Calculations on trigonal manganese ferrite (space group P-3m1) with r²SCAN+U+rVV10 yield a max. atomic moment of 4.09 μB, a J$_s$ of 0.00 T and an energy of the lowest non-ferromagnetic order relative to the ferromagnetic state of -214.6 meV per magnetic atom. In experiments on MnFe2O4 (spinel, Fd-3m), the ordered moment is 4.6 μB (for Mn, 4.2 K, tetrahedral A-site average, about 81% Mn, rest Fe, neutron diffraction) and the saturation magnetisation is 0.513 T.

With r²SCAN+rVV10, we obtain for InNbRuS5 (space group #82) a max. atomic moment of 0.37 μB, a J$_s$ of 0.00 T and an energy of the lowest non-ferromagnetic order relative to the ferromagnetic state of -5 meV per magnetic atom.

With r2SCAN, we obtain for tetragonal Zn$_2$NiMnHfGe$_4$ (space group P4/nmm) a max. atomic moment of 3.54 μB, a J$_s$ of 0.00 T, an unsigned degree of spin polarisation at E$_F$ of 0.00 % and an energy of the lowest non-ferromagnetic order relative to the ferromagnetic state of -55 meV per magnetic atom.

With r2SCAN, we obtain for TlNiTi2S6 (space group P-31m) (remark: the magnetic order is undecided) a max. atomic moment of 0.80 μB, a J$_s$ of 0.05 T, an unsigned degree of spin polarisation at E$_F$ of 100 % and an energy of the lowest non-ferromagnetic order relative to the ferromagnetic state of 1 meV per magnetic atom.

With r²SCANh, we obtain for hollandite-type manganese dioxide a max. atomic moment of 2.53 μB, a J$_s$ of 0.00 T and an energy of the lowest non-ferromagnetic order relative to the ferromagnetic state of -30 meV per magnetic atom. Experimentally, MnO2 (rutile, P42/mnm) has an ordered moment of 2.34 μB (for Mn, neutron scattering).

With r2SCAN, we obtain for La5Mn3N8 (space group Cmcm) a max. atomic moment of 2.95 μB, a J$_s$ of 0.00 T and an energy of the lowest non-ferromagnetic order relative to the ferromagnetic state of -169 meV per magnetic atom.

Calculations on tetragonal Au$_3$Co$_2$Nb$_3$ (space group P4mm) with r2SCAN (remark: the magnetic order is undecided) yield a max. atomic moment of 1.72 μB, a J$_s$ of 0.29 T, an unsigned degree of spin polarisation at E$_F$ of 0.00 % and an energy of the lowest non-ferromagnetic order relative to the ferromagnetic state of 0.0 meV per magnetic atom.

With r²SCAN+rVV10, we obtain for triclinic NiCa$_3$Sr (space group P-1) (remark: the magnetic order is undecided) a max. atomic moment of 0.06 μB, a J$_s$ of 0.01 T, an unsigned degree of spin polarisation at E$_F$ of 5 % and an energy of the lowest non-ferromagnetic order relative to the ferromagnetic state of 2 meV per magnetic atom.